{"compound": "Li5MnCl8", "space_group": "Cmmm, orthorhombic", "method": "r2SCAN with spin–orbit coupling", "magnetocrystalline anisotropy energy per unit volume [MJ/m³]": 0.23, "magnetocrystalline anisotropy energy [meV per magnetic atom]": 0.38}
{"compound": "MnNi3Pt12", "space_group": "P4/mmm, tetragonal", "method": "DFT (r2SCAN)", "DOS at the Fermi level (SOC included) [per eV per atom]": 1.19, "cohesive energy including spin-orbit coupling [eV per atom]": 5.09}
{"compound": "β-silver telluride", "space_group": "P2_1/c, monoclinic", "method": "hybrid DFT (HSE06)", "calculated energy gap [eV]": 0.00, "measured": "band gap = 0.03 eV (p-type sample, from transport analysis assuming acoustic phonon scattering (r = 0))"}
{"compound": "Gd2GeO5", "space_group": "P2_1/c, monoclinic", "method": "DFT (r2SCAN)", "bulk modulus [GPa]": 113}
{"compound": "SnGe2Si5", "space_group": "Pmm2", "method": "GFN1-xTB (tight binding)", "lowest optical phonon frequency at Γ (imaginary shown as negative) [cm⁻¹]": 44.07}
{"compound": "double perovskite NiMnIn2O6", "method": "r2SCAN+U", "remark": "without LO-TO splitting", "ω_max(Γ) [cm⁻¹]": 643}
{"compound": "MnRhP2", "space_group": "Pmc2_1, orthorhombic", "method": "r2SCAN with spin–orbit coupling", "orbital magnetic moment of rhodium with spins along the a axis [μB]": 0.003, "Rh orbital moment for magnetization along the b axis [μB]": 0.000}
{"compound": "CdSnAsP", "space_group": "I2_12_12_1, orthorhombic", "method": "r2SCAN+rVV10", "modulus of rigidity [GPa]": 28.1, "Young's modulus E [GPa]": 73.3, "ν": 0.30, "D_calc [g cm⁻³]": 5.27, "hydrostatic bulk modulus [GPa]": 62.3, "universal anisotropy index A^U": 0.77}
{"compound": "Fe2GeO5(001) surface", "space_group": "Cmcm, orthorhombic", "system": "9.4 Å slab", "method": "hybrid DFT (HSE06)", "remark": "doubtful", "conduction band minimum below the vacuum level [eV]": 5.98}
{"compound": "Cu2Te2O5Br2", "space_group": "P-4, tetragonal", "system": "600 K", "method": "DFT (r2SCAN)", "κL [W/(m·K)]": 0.61, "isotopically pure lattice thermal conductivity [W/(m·K)]": 0.61, "phonon thermal conductivity κph in grains of size 100 nm [W/(m·K)]": 0.57, "phononic thermal diffusivity [mm²/s]": 0.28, "volumetric specific heat at constant volume [MJ/(m³ K)]": 2.17, "heat-capacity-weighted anharmonic linewidth (% of frequency)": 7.4}
{"compound": "alpha-cesium monoantimonide", "space_group": "P2_12_12_1, orthorhombic", "method": "r2SCAN's bands fitted to HSE06's (with spin-orbit coupling)", "band-gap energy of the bands employed, from HSE06 with spin-orbit coupling (SOC) [eV]": 1.05}
{"compound": "lithium chloride monoammoniate", "space_group": "Cmc2_1, orthorhombic", "method": "r2SCAN+rVV10", "effective hole mass for density of states calculations [m0]": 2.4, "VB effective density of states at 300 K [per cm³]": 9.5e+19, "energy separation between the two highest valence bands [eV]": 0.09}
{"compound": "Mg3Ru2PtSn3", "space_group": "P-62m", "system": "(10-10) surface, 6.5 Å film", "method": "BEEF-vdW", "remark": "doubtful: it includes the strain energy of another functional's geometry", "surface formation energy [J/m2]": 1.16}
{"compound": "P6/mmm YB2(10-11) on P63/mmc WS2(0001)", "method": "r2SCAN+rVV10", "remark": "this method failed a lab check: work of separation", "interface separation energy [J/m2]": 0.780}
{"compound": "Ba3Au2In7", "space_group": "R-3m, rhombohedral", "method": "DFT (r2SCAN)", "Ba 5d partial density of states at the Fermi level per eV per Ba atom": 0.58, "Au 5d partial density of states at the Fermi level per eV per Au atom": 0.088, "In 5s partial density of states at the Fermi level per eV per In atom": 0.063, "In 5p partial density of states at the Fermi level per eV per In atom": 0.46}
{"compound": "BaSrCrTaO6", "space_group": "F-43m, cubic", "method": "DFT (r2SCAN)", "remark": "not the ground state", "lowest optical phonon frequency at Γ (imaginary shown as negative) [cm⁻¹]": 88.88}
{"compound": "indium(III) selenide", "space_group": "Imm2, orthorhombic", "system": "Zr substitutional on In", "method": "hybrid DFT (HSE06)", "(+1/0) donor level above the valence band [eV]": 1.12, "(+1/0) donor level below the conduction band [eV]": 0.01}
{"compound": "magnesium hafnate", "space_group": "R3c, rhombohedral", "method": "HISS", "calculated energy gap [eV]": 7.94}
{"compound": "Ba2YCr3O7", "space_group": "Pmmm, orthorhombic", "method": "r2SCAN+U", "hull distance [meV per atom]": 54, "D_calc [g cm⁻³]": 5.99}
{"compound": "SrAgTeF", "space_group": "P4/nmm", "method": "DFT (r2SCAN)", "volume per atom [Å³ per atom]": 22.8}
{"compound": "orthorhombic YSi (001) on top of orthorhombic CaTiO3 (010)", "method": "r2SCAN+rVV10", "shortest interatomic distance across the interface [Å]": 2.15, "interface dipole Δ [eV]": -0.65}
{"compound": "V2O3", "space_group": "Pbca", "method": "r2SCAN+U", "volume per atom [Å³ per atom]": 10.0, "measured": "V2O3 (R-3c): volume = 9.91 Å³/atom (diffraction)"}
{"compound": "strontium aluminate", "space_group": "Pnma, orthorhombic", "system": "with the lattice vectors of CaAl2O4", "method": "DFT (r2SCAN)", "lowest optical phonon frequency at Γ (imaginary shown as negative) [cm⁻¹]": 119.2, "mean electronic dielectric constant ε∞": 3.394, "mean long-wavelength refractive index": 1.842, "measured": "unstrained SrAl2O4 (P21): refractive index = 1.663 (at 589 nm, greatest principal value)"}
{"compound": "Ba3MgRe2O9", "space_group": "P-3m1", "method": "DFT (r2SCAN)", "energy separation to the next valence band of the same spin [eV]": 0.00}
{"compound": "Lu3CuO6", "space_group": "P-1, triclinic", "system": "600 K", "method": "DFT (r2SCAN)", "cubic-to-harmonic force ratio in percent at classical thermal displacements": 21, "four-phonon percentage of the total scattering rate of heat-carrying phonons": 11, "off-diagonal contribution to lattice thermal conductivity in percent": 13}
{"compound": "Ba8Pd3Au", "space_group": "R-3m, rhombohedral", "method": "r2SCAN+rVV10", "ρλ product along the least favorable axis [×10⁻¹⁶ Ω m²]": 42.5, "spin polarization of the current [%]": 43}
{"compound": "strontium trisulfide", "space_group": "P-42_1m, tetragonal", "method": "vdW-DF3-opt2", "volume per atom [Å³ per atom]": 21.8}
{"compound": "Mo2SSeTe2", "space_group": "Cm, monoclinic", "system": "sheet, layer count 1", "method": "PET-MAD-S 1.6+D3(BJ) (machine-learned potential)", "cleaving energy [J/m2]": 0.45}
{"compound": "Al3O3N", "space_group": "R-3m, rhombohedral", "system": "Gd substitutional on Al, Wyck. 6c, x/a = 0, y/b = 0, z/c = 0.37", "method": "r2SCAN with HSE06 band edges", "zero-phonon energy for electron capture at a centre of charge +1 [eV]": 4.79, "reorganisation energy λ for electron capture by a centre of charge +1 [eV]": 1.32, "⟨ħω⟩ (e⁻ capture, initial q = +1) [meV]": 78, "lower-bound estimate of the Huang–Rhys parameter S for electron trapping in charge state +1": 16.9, "classical energy barrier to non-radiative electron capture by the defect in charge state +1 [eV]": 2.26, "vertical emission energy for radiative electron capture by the +1 state [eV]": 3.46}
{"compound": "Y2Pd2Pt4B", "space_group": "I4/mmm, tetragonal", "method": "DFT (r2SCAN)", "reflectivity for light of wavelength 450 nm [%]": 58, "reflectivity for light of wavelength 550 nm [%]": 53, "reflectivity for light of wavelength 633 nm [%]": 52, "reflectivity for light of wavelength 650 nm [%]": 51}
{"compound": "BaBi", "space_group": "P6_3/mmc, hexagonal", "method": "r2SCAN+rVV10", "11 component of the elastic stiffness tensor in Voigt notation [GPa]": 50.1, "12 component of the elastic stiffness tensor in Voigt notation [GPa]": 28.7, "13 component of the elastic stiffness tensor in Voigt notation [GPa]": 14.6, "33 component of the elastic stiffness tensor in Voigt notation [GPa]": 56.9, "44 component of the elastic stiffness tensor in Voigt notation [GPa]": 20.3}
{"compound": "chalcopyrite silver gallium selenide", "system": "Se-on-Ga antisite defect", "method": "r2SCAN with HSE06 band edges", "(+1/0) donor level above the valence band [eV]": 0.49, "(+1/0) donor level below the conduction band [eV]": 0.90, "(0/-1) acceptor level above the valence band [eV]": 0.80, "(0/-1) acceptor level below the conduction band [eV]": 0.60}